| Compound | Symmetry | Theory | Result | measured |
|---|---|---|---|---|
| InNi₈Sn₂ | Immm | DFT-r2SCAN | magnetisation μ0M 0.033 T; spin polarization at EF -18 % | - |
| F₆LiPuV | P-31c | r²SCAN+U | magnetisation μ0M 0.77 T | - |
| CoFe₂Ge | F-43m | DFT-r2SCAN | magnetisation μ0M 1.49 T; spin polarization at EF -40 % | saturation moment per atom 1.25 μB (polycrystal, 5 K, SQUID magnetometry at 5 T) |
| IrLa₆Te₅ | C2/m | r²SCAN+rVV10 | magnetisation μ0M 0.037 T; spin polarization at EF -57 % | - |
| AlMn₃Te₆ | Pm | r²SCAN+rVV10 | magnetisation μ0M 0.50 T; spin polarization at EF 100 % | - |
| Li₄MoNiO₆ | C2 | r²SCAN+U | magnetisation μ0M 0.22 T | - |
| Cs₃O₆OsRb₂ | C2/m | DFT-r2SCAN | magnetisation μ0M 0.047 T | - |
| CuF₈SrZn₂ | Cmmm | DFT-r2SCAN | magnetisation μ0M 0.073 T | - |